Measured properties

- BH6C6IO2 (P-1, 32 atoms per cell, 193 K, diffraction): conventional cell volume (measured) 396 Å³, or 12.37 Å³ per atom
- SrGa2 (P6/mmm, 3 atoms per cell, Guinier powder XRD): conventional cell volume (measured) 77.55 Å³, or 25.85 Å³ per atom
- C5H7N4O (P-1, Z = 2, 293 K, diffraction): conventional cell volume (measured) 310.5 Å³, or 9.13 Å³ per atom
- Sb2Se3 (Pnma, Z = 4, diffraction): conventional cell volume (measured) 541.9 Å³, or 27.09 Å³ per atom
- Ge3As2Te6 (trigonal, R-3m, hexagonal axes, 33 atoms per cell): conventional cell volume (measured) 897.5 Å³, or 27.20 Å³ per atom
- Cu2Se (fcc, Fm-3m, 12 atoms per cell, 443 K): conventional cell volume (measured) 200.2 Å³, or 16.68 Å³ per atom
- Sr4IrO6 (R-3c, hexagonal axes, Z = 6, diffraction): conventional cell volume (measured) 975.9 Å³, or 14.79 Å³ per atom
- Rb2S (Fm-3m, Z = 4, diffraction): conventional cell volume (measured) 447.7 Å³, or 37.31 Å³ per atom
- Cs2HgCl4 (Pnma, 28 atoms per cell, 295 K, diffraction): conventional cell volume (measured) 1001 Å³, or 35.76 Å³ per atom
- NbCo2 (C36, P63/mmc, 24 atoms per cell): conventional cell volume (measured) 300.8 Å³, or 12.53 Å³ per atom
- K2SbPO6 (Pnma, Z = 4, diffraction): conventional cell volume (measured) 612.7 Å³, or 15.32 Å³ per atom
- Mg3Nb6O11 (P-3m1, 20 atoms per cell, diffraction): conventional cell volume (measured) 236.1 Å³, or 11.80 Å³ per atom
- EuWO4 (scheelite type, I41/a, 24 atoms per cell): conventional cell volume (measured) 349.5 Å³, or 14.56 Å³ per atom
- CeCu2Ge2 (I4/mmm, Z = 2, X-ray powder diffraction at room temperature): conventional cell volume (measured) 177.5 Å³, or 17.75 Å³ per atom
- C10H14Cd2Cl4CuN4O8 (P-1, 43 atoms per cell, 190 K, diffraction): conventional cell volume (measured) 532.8 Å³, or 12.39 Å³ per atom
- Li2ZnGe (F-43m, Z = 4, diffraction): conventional cell volume (measured) 228.5 Å³, or 14.28 Å³ per atom
- Ba2ZnP2 (Ibam, Z = 4, single crystal, single-crystal X-ray diffraction): conventional cell volume (measured) 565.4 Å³, or 28.27 Å³ per atom
- CsCl (Pm-3m, 2 atoms per cell, diffraction): conventional cell volume (measured) 69.68 Å³, or 34.84 Å³ per atom
- EuZnSb2 (tetragonal ZrCuSiAs type, P4/nmm, 8 atoms per cell, single crystal, 200 K, single-crystal XRD): conventional cell volume (measured) 216.2 Å³, or 27.03 Å³ per atom
- CsClO3 (R3m, hexagonal axes, 15 atoms per cell): conventional cell volume (measured) 295 Å³, or 19.67 Å³ per atom
- GeSe (orthorhombic Pnma, Pnma, Z = 4, 300 K, Pnma setting, powder XRD): conventional cell volume (measured) 181.9 Å³, or 22.74 Å³ per atom
- CsC2N7O6 (P-1, 32 atoms per cell, 100 K, diffraction): conventional cell volume (measured) 453.9 Å³, or 14.18 Å³ per atom
- Na3CoN6O12 (R-3, hexagonal axes, 66 atoms per cell, 10 K, diffraction): conventional cell volume (measured) 772.4 Å³, or 11.70 Å³ per atom